CaNi12P6 (space group R-3m) by r²SCAN → absorptive part of the interband relative permittivity at 0.5 eV 58, absorptive part of the interband relative permittivity at 0.75 eV 45, absorptive part of the interband relative permittivity at 1 eV 41, absorptive part of the interband relative permittivity at 1.25 eV 31, absorptive part of the interband relative permittivity at 1.5 eV 21, absorptive part of the interband relative permittivity at 2 eV 13
PbS (space group P21/m), at 1.5 GPa by PET-OMAD-S (machine-learned potential) → average volume per atom 27 Å^3/atom; vs expt.: PbS (Fm-3m) at ambient pressure: volume = 25.91 Å³/atom (150 K, diffraction)
Hf2Ir5Ga (space group Pbam) by r²SCAN → R(450 nm) 53 %, R(550 nm) 51 %, R(633 nm) 48 %, R(650 nm) 48 %
amorphous Hf2Si2O5N2, interstitial N, mean over sites by HSE (remark: this method failed its lab check in oxides; a learned potential made the glass) → (0/3-) charge transition level above the VBM 2.28 eV, (0/3-) charge transition level below the CBM 2.11 eV, (+/3-) charge transition level above the VBM 2.19 eV, (+/3-) charge transition level below the CBM 2.20 eV
CoBe8Ga (space group R-3m) by r²SCAN → B_0 141 GPa
NaReO4 (space group I41/a), (001) surface, 11.5 Å film by DFT-LDA (remark: doubtful: it includes the strain energy of another functional's geometry) → surface energy γ 0.3 J/m^2
NiVO3 (space group P-1) by r²SCAN+U → spontaneous polarization 0.0 μC/cm²
RbBa2MnCl8 (space group P-1) by r²SCAN+U+rVV10 → magnetization 0.13 T
TaRh5In4 (space group P4/mmm) by r²SCAN → formation enthalpy -0.5 eV per atom
C10H14Cl2F5N3Ti (space group C2/c) by r²SCAN+rVV10 → formation enthalpy -0.6 eV per atom
Nb3C2 (space group Fddd) by r²SCAN → Nb 4d partial density of states at the Fermi level per eV per Nb atom 0.79, C 2p partial density of states at the Fermi level per eV per C atom 0.097
α-Ti by r²SCAN → plasma frequency ω_p 3.9 eV, root mean square electron velocity on the Fermi surface 0.36 ×10⁶ m/s, logarithmic average phonon frequency ω_log 17 meV, coupling-weighted RMS phonon energy 20 meV, electron-phonon coupling constant λ times mean square phonon energy 230 meV², phonon energy at 50% of the integrated e-ph coupling strength λ 17 meV; vs expt.: plasma energy = 2.52 eV (Drude fit by eye to infrared optical constants)
Fe12GeSi8Te3 (space group P4mm) by r²SCAN → formation enthalpy -0.1 eV per atom
ZnSnP2 (space group P-4m2) by HSEsol → computed minimum direct band gap 1.288 eV; vs expt.: ZnSnP2 (chalcopyrite, I-42d): band gap = 1.45 eV (300 K, direct, undoped)
Ba2CaIn2P4 (space group C2/m) by r²SCAN+rVV10 → B_0 49 GPa
ZnAlSbTe (space group R3m), Al vacancy, in the growth that favours it most by r²SCAN+rVV10 with HSE06 band edges (remark: further charges may be stable) → defect formation energy at the valence band maximum (q = +1) 2.28 eV, defect formation energy at the valence band maximum (q = 0) 3.10 eV, defect formation energy at the valence band maximum (q = -1) 3.33 eV, defect formation energy at the valence band maximum (q = -2) 3.87 eV, defect formation energy at the valence band maximum (q = -3) 5.17 eV
Sc5Ti5Sn6 (space group Amm2) by r²SCAN → tin 5p occupation number per atom 3.3, barycentre of the filled part of the Sn 5p band referenced to the Fermi energy -2.66 eV
Sr(BF4)Br (space group Pmn21) by r²SCAN shifted to the HSE06 gap → n_a(589 nm) 1.63, b-axis refractive index at 589 nm 1.61, index of refraction along c at a wavelength of 589 nm 1.61
Lu3Ir3Ga8 (space group Immm) by r²SCAN → lutetium 5d occupation number per atom 2.1, barycentre of the filled part of the Lu 5d band referenced to the Fermi energy -3.04 eV, lutetium 4f occupation number per atom 14, barycentre of the filled part of the Lu 4f band referenced to the Fermi energy -5.04 eV, iridium 5d occupation number per atom 8.0, barycentre of the filled part of the Ir 5d band referenced to the Fermi energy -3.01 eV
C12H8Cl2FeN4 (space group P21/c) by HSE → computed direct band gap 2.30 eV
CaPd2Al9 (space group I41/amd) by r²SCAN → real permittivity ε′ at 633 nm -13, ε″(633 nm) 29
hexagonal close-packed Ni, interstitial F atom by r²SCAN → E_b of one added F atom -0.74 eV, ΔV_rel(F_i) 14.1 Å3, ΔM_tot of the cell on adding one F atom 0.99 Bohr magnetons
Mg2HfZr7Zn2 (space group I4mm) by vdW-DF2 → formation enthalpy -0.1 eV per atom
ordered Cd0.2Hg0.8Te (space group R3m) by GGA-PBEsol (remark: without LO-TO splitting) → highest optical phonon frequency at Γ 148 cm-1; vs expt.: Cd0.2Hg0.8Te (alloy, F-43m): highest zone-centre phonon = 154.2 cm⁻¹ (film, 30 K, far-infrared reflectivity)